- lithium antimonide (Fm-3m): GW (G0W0@PBE) theoretical direct band gap 3.237 eV; vs experimental value: Li3Sb (Fm-3m): smallest direct gap 3.1 eV (film, optical)